DFT results

At the r2SCAN meta-GGA level, TaWSe$_{3}$S [No. 6] shows a computed band gap of 0.00 eV.
At the HSE06 hybrid DFT level, Tl3YSn2Se6 [C2/m] shows a computed band gap of 0.00 eV.
According to HSE06 hybrid DFT, Hg$_{2}$CdZnSeS$_{3}$ [No. 4] has a computed band gap of 1.10 eV.
At the DD-r2SCANH with spin-orbit coupling level, Na$_{2}$CdTe$_{2}$ [No. 72] shows a computed band gap of 2.63 eV.
According to DFT (PBEsol), Mo$_{4}$GaGeC$_{2}$ [No. 187] has a computed band gap of 0.00 eV.
According to r2SCAN+rVV10, C$_{15}$H$_{20}$N$_{4}$ [No. 12] has a computed band gap of 2.36 eV.
At the HSEsol level, Ga$_{2}$Sb$_{4}$N$_{3}$P$_{3}$ [No. 156] shows a computed band gap of 0.00 eV.
At the r2SCAN+rVV10 level, K3InAs2 [Ibam] shows a computed band gap of 0.96 eV.
According to HSE06 hybrid DFT, TmSCl [No. 59] (remark: 4f levels left out) has a computed band gap of 3.90 eV.
According to HSE06+D3, CaHg2Cd2O4(OH)Cl [C2/m] has a computed band gap of 3.27 eV.
When Ga3P2Sb (alloy, F-43m) is measured, the band gap is 1.7 eV (film, spectroscopic ellipsometry). According to HSE06 hybrid DFT, Ga$_{3}$P$_{2}$Sb [No. 119] (under biaxial strain of +0.8% in the (001) plane) has a computed band gap of 1.21 eV.
At the r2SCAN meta-GGA level, CaMgPt$_{4}$ [No. 216] shows a computed band gap of 0.00 eV.
According to r2SCAN meta-GGA, Mg$_{3}$Cr$_{2}$Al$_{18}$ [No. 227] has a computed band gap of 0.00 eV.
Experiment gives As2Te2Se (amorphous) an optical gap of 0.83 eV (298 K, photon energy where absorption coefficient is about 8 cm-1, optical transmission). At the GW (G0W0@r2SCAN) level, As2Te2Se [R-3m] shows a computed band gap of 0.71 eV.
At the HSE06 hybrid DFT level, C$_{10}$H$_{8}$ClN [No. 29] shows a computed band gap of 3.83 eV.
At the HSE06 hybrid DFT level, AgAlSi$_{2}$O$_{6}$ [No. 15] shows a computed band gap of 4.18 eV.
At the HSE06 hybrid DFT level, MgS [No. 194] (lattice parameters set to MgSe values) shows a computed band gap of 3.50 eV.
According to r2SCAN+rVV10, KCdIrCl$_{6}$ [No. 149] has a computed band gap of 2.55 eV.
According to GW (G0W0@HSE06), C$_{2}$H$_{4}$N$_{2}$S$_{2}$ [No. 14] has a computed band gap of 4.50 eV.
According to HSE06 hybrid DFT, PbCdZnF6 [P-31c] has a computed band gap of 5.18 eV.
According to vdW-DF-cx, Cs2ThBr5I [I4mm] (+0.8% uniaxial strain along [100]) has a computed band gap of 3.70 eV.
At the HSE06 hybrid DFT level, Eu(ClO$_{4}$)$_{3}$ [No. 176] shows a computed band gap of 2.09 eV.
According to HSE06 hybrid DFT, MoB2O6 [C2] has a computed band gap of 4.19 eV.
At the DD-RSH-CAM+SOC level, Ga$_{2}$Al$_{5}$As$_{7}$ [No. 160] shows a computed band gap of 1.87 eV.